DFT results

Q: What does HSE06 give for KCe2Cl6 in C2/c?
A: The largest absolute integrated magnetization in any Ce atomic sphere is 1.24 μB.

Q: What does HSE06 give for La2YB10O19 in C2?
A: The largest absolute integrated magnetization in any Y atomic sphere is 0.19 μB.

Task: estimate the HSE06 result for LiTl2CrCl6 in P-3m1.
Answer: largest absolute integrated magnetization in any Cr atomic sphere 2.75 μB

Task: estimate the HSE06 result for Tl3CdFe2F9 in C2.
Answer: largest absolute integrated magnetization in any Fe atomic sphere 3.46 μB

Task: estimate the HSE06 result for Na2CuMgF6 in P2_1/c.
Answer: largest absolute integrated magnetization in any Cu atomic sphere 0.84 μB

Task: estimate the HSE06 result for C10H8AgCuN5O8 in P-1.
Answer: largest absolute integrated magnetization in any Cu atomic sphere 0.76 μB

Task: estimate the HSE06 result for MnO2 in P6_3mc.
Answer: largest absolute integrated magnetization in any Mn atomic sphere 2.70 μB
Measurements on MnO2 (P42/mnm) find an ordered moment of 2.34 μB (for Mn).

Task: estimate the HSE06 result for YbInI4 in P2/m.
Answer: largest absolute integrated magnetization in any In atomic sphere 0.24 μB and largest absolute integrated magnetization in any I atomic sphere 0.11 μB

Q: What does HSE06 give for PaSe4Br6 in P-1?
A: The largest absolute integrated magnetization in any Se atomic sphere is 0.14 μB.

Task: estimate the HSE06 result for Ag3InCl8 in C2/m.
Answer: largest absolute integrated magnetization in any Ag atomic sphere 0.29 μB and largest absolute integrated magnetization in any Cl atomic sphere 0.20 μB

Task: estimate the HSE06 result for Na2MnGa2O6 in C2/m.
Answer: largest absolute integrated magnetization in any Mn atomic sphere 2.71 μB

Q: What does HSE06 give for MnPO3F·2H2O in P-1?
A: The largest absolute integrated magnetization in any Mn atomic sphere is 4.29 μB.

Task: estimate the HSE06 result for LiPbRu2O8 in C2/m.
Answer: largest absolute integrated magnetization in any Ru atomic sphere 0.62 μB and largest absolute integrated magnetization in any O atomic sphere 0.17 μB

Q: What does HSE06 give for BaW2O6 in C2/m?
A: The largest absolute integrated magnetization in any W atomic sphere is 0.44 μB.

Task: estimate the HSE06 result for Ag2FeF6 in P4_2/mnm.
Answer: largest absolute integrated magnetization in any Fe atomic sphere 4.06 μB and largest absolute integrated magnetization in any Ag atomic sphere 0.33 μB

Q: What does HSE06 give for Ra2CuWO6 in I4/mmm?
A: The largest absolute integrated magnetization in any Cu atomic sphere is 0.77 μB.

Q: What does HSE06 give for CaCu2O3 in Cmmm?
A: The largest absolute integrated magnetization in any Cu atomic sphere is 0.67 μB.
Measurements on CaCu2O3 (orthorhombic pseudo-ladder, Pmmn) find an ordered moment of 0.2 μB (single crystal, for Cu, neutron diffraction).

Q: What does HSE06 give for TlCd2MnBr8 in P-1?
A: The largest absolute integrated magnetization in any Mn atomic sphere is 4.04 μB.

Q: What does HSE06 give for NaLiCoCl4 in C2?
A: The largest absolute integrated magnetization in any Co atomic sphere is 2.62 μB.

Q: What does HSE06 give for Na3RhO4 in P2/c?
A: The largest absolute integrated magnetization in any Rh atomic sphere is 0.93 μB and the largest absolute integrated magnetization in any O atomic sphere is 0.23 μB.

Task: estimate the HSE06 result for SrCa7Mn6Fe2O24 in Amm2.
Answer: largest absolute integrated magnetization in any Fe atomic sphere 3.46 μB and largest absolute integrated magnetization in any Mn atomic sphere 2.66 μB

Task: estimate the HSE06 result for defect antifluorite Li5FeO4.
Answer: largest absolute integrated magnetization in any Fe atomic sphere 3.75 μB and largest absolute integrated magnetization in any O atomic sphere 0.20 μB

Q: What does HSE06 give for Cs3Ag2CdF9 in P-3m1?
A: The largest absolute integrated magnetization in any Ag atomic sphere is 0.61 μB and the largest absolute integrated magnetization in any F atomic sphere is 0.11 μB.

Task: estimate the HSE06 result for Rb2CrCl4F2 in Fmmm.
Answer: largest absolute integrated magnetization in any Cr atomic sphere 1.67 μB